DFT results

## WSiC2 [P3m1]
rev-vdW-DF2 results
average DOS within approximately ±0.2 eV of the Fermi level: 0.343 states/eV per atom

## Cs4Rb6Cd2O7 [P-1]
DFT-r2SCAN results
net magnetic moment μ: 0.0 μB/atom

## TiWRuC [P-6m2]
PET-OMAD-S (machine-learned potential) results
remark: without LO-TO splitting
highest optical phonon frequency at Γ: 691 1/cm

## LaOI [P4/nmm], sheet, 1L
r2SCAN+D3(BJ) results
energy of cleavage: 0.3 J m⁻²

## antifluorite K2S, 8 GPa
PBE+D3 results
calculated energy gap: 3.1 eV

## Pd3Te4 [R-3m]
r2SCAN+rVV10 results
average volume per atom: 23 Å3/atom

## Sr2MnMoO6 [I4/mmm]
DFT-r2SCAN results
largest local moment: 3.18 μ_B
net magnetization: 0.31 T
magnitude of the spin polarization at the Fermi level: 74 %
min(E_non-FM) − EFM: 59 meV per magnetic atom
experiment: Sr2MnMoO6 (P21/c): ordered moment = 4.17 μB (for Mn, 1.8 K, neutron powder diffraction)

## Ti2AlGe2 [Pmmn]
DFT-r2SCAN results
ρ: 5.62 g cm⁻³
energy relative to competing phases: 47 meV per atom
cohesive energy per atom: 4.66 eV/atom
density of states at the Fermi level: 0.56 per eV per atom

## δ-K3AlF6
DFT-r2SCAN results
remark: without LO-TO splitting
highest optical phonon frequency at Γ: 597 1/cm

## β-HgS [F-43m]
PET-OMAD-S (machine-learned potential) results
average volume per atom: 25 Å3/atom
experiment: volume = 25.05 Å³/atom (diffraction)

## B4 MgS
DFT-PBEsol results
average volume per atom: 23 Å3/atom
experiment: MgS (Fm-3m): volume = 17.61 Å³/atom (diffraction)

## CaIrAl [Cmcm]
r2SCAN with the coupling to phonons results
r2SCAN Sommerfeld coefficient: 4.08 mJ/(mol K²)

## K5AgS3 [P-62m], biaxial ε∥ = -3%, (0001) plane
DFT-PBEsol results
lowest zone-center optical phonon frequency (negative if imaginary): -47.83 1/cm

## AlB2-type LuB2
DFT-r2SCAN results
electron-phonon resistivity at 300 K: 10 μΩ-cm

## YCo [Pm-3m]
DFT-r2SCAN results
net magnetic moment μ: 0.0 μB/atom
experiment: YCo (amorphous): saturation moment per atom = 0.3 μB (film, 4.2 K)

## Lu2Cr4Al3C3 [C2/m]
DFT-r2SCAN results
shear modulus G: 113.2 GPa
elastic modulus (E): 270 GPa

## Ti3B4H [R-3m]
DFT-r2SCAN results
remark: the magnetic order is undecided
net magnetic moment μ: 0.0 μB/atom

## LiAgCl2 [P4/mmm]
DFT-PBEsol results
conduction-band effective mass: 0.29 m_0

## vacancy-ordered double perovskite Cs2PtCl6 [Fm-3m]
DFT-r2SCAN results
net magnetic moment μ: 0.0 μB/atom

## HgGaBSe4 [I-4]
r2SCAN, of the electrons alone, at long wavelengths results
birefringence: 0.246
refr. index: 2.908

## SrZrSiO5 [C2/c]
r2SCAN+rVV10 results
shear modulus G: 50 GPa
elastic modulus (E): 131 GPa

## Ga4O5 [Pmm2]
DFT-r2SCAN results
net magnetic moment μ: 0.0 μB/atom

## InSbSeTe2 [R3m], sheet, thickness of 3 layers
PET-OMAD-S+D3(BJ) (machine-learned potential) results
energy of cleavage: 0.8 J m⁻²

## K3LiI4 [Pm-3m]
DFT-PBEsol results
⟨ε∞⟩: 3.158
isotropically averaged refractive index n(λ → ∞): 1.777
extraordinary minus ordinary refractive index: 0.000

## BaPtTe [P6_3/mmc]
DFT-r2SCAN results
E_f: -1.3 eV/atom

## VSbO4 [C2/c]
r2SCAN+rVV10 results
remark: without LO-TO splitting
highest optical phonon frequency at Γ: 931 1/cm

## Li2SiB2O6 [Fdd2]
DFT-r2SCAN results
ρ: 2.81 g cm⁻³
energy relative to competing phases: 33 meV per atom
cohesive energy per atom: 6.05 eV/atom

## TiFe2Ge2 [I4/mmm]
DFT-r2SCAN results
average volume per atom: 15 Å3/atom

## rhombohedral Al4C3 [R-3m]
GW (G0W0@PBE) results
calculated minimum vertical band gap: 2.831 eV

## zinc-blende InP [F-43m], -2.4% uniaxial strain along [110]
DFT-PBEsol results
ρ: 4.831 g cm⁻³
mean NN distance: 2.529 Å
shortest P nearest-neighbour distance: 2.529 Å
first-shell P bond distance (max.): 2.540 Å
average lateral strain: 0.671 %
experiment: unstrained InP (zincblende, F-43m): density = 4810 kg/m³, or 4.81 g/cm³ (298 K)

## ZrMoC [I4_1md], lattice fixed to that of TiMoC
DFT-PBEsol results
average DOS within approximately ±0.2 eV of the Fermi level: 0.523 states/eV per atom
free-carrier plasma energy averaged over all directions: 3.418 eV
ab-plane unscreened plasma frequency: 3.805 eV
intraband plasma frequency ωp (E ∥ c): 2.470 eV
mean ρ0 × λ over crystal directions: 16.70 10⁻¹⁶ Ω m²
(ρλ)_ab: 14.11 10⁻¹⁶ Ω m²

## chalcopyrite AgGaS2 [I-42d]
DFT (LDA) results
lowest zone-center optical phonon frequency (negative if imaginary): 31.11 1/cm